Simulation summary

EAM (force field) run on cubic TiFe4Au (#216) finished: bulk modulus = 191 GPa
HSE06 run on orthorhombic potassium pentafluoroantimonate (#63) finished: calculated band gap = 6.08 eV
r2SCAN run on cubic Ru2ZrIn (#225) (remark: metallic, and in good metals electrons carry most of the heat) finished: electronic thermal conductivity by Wiedemann Franz at 300 K = 26 W/(m K), bulk over shear modulus = 2.38, longitudinal sound speed = 5.41 km/s, transverse sound speed = 2.81 km/s, mean sound speed = 3.14 km/s, Debye temperature = 365 K, minimum lattice thermal conductivity = 0.94 W/(m K)
r2SCAN run on monoclinic BaMnO2 (#15) finished: lead of the best altermagnetic order over the best other = -11.8 meV per magnetic atom
r2SCAN+rVV10 with HSE06 band edges run on orthorhombic Zn2PN3(100)/rhombohedral InGaZnO4(11-20) heterointerface finished: valence offset (film less substrate) = 1.36 eV, conduction offset (film less substrate) = 2.58 eV
r2SCAN run on rhombohedral RbLuO2 (#166) finished: isochoric specific heat at 298 K = 0.296 J/(g K)
HSE06 run on BN (F-43m), +1.2% uniaxial strain along [001] finished: calculated smallest direct gap = 10.46 eV [observed: BN (hexagonal (layered), P63/mmc): smallest direct gap = 6.42 eV (film, 300 K, photocurrent excitation spectroscopy)]
r2SCAN+SOC run on cubic LaMnAl3 (#221), neutral interstitial N atom, 40-atom supercell finished: density of states within about 0.4 eV of the Fermi level = 0.312 states/eV per atom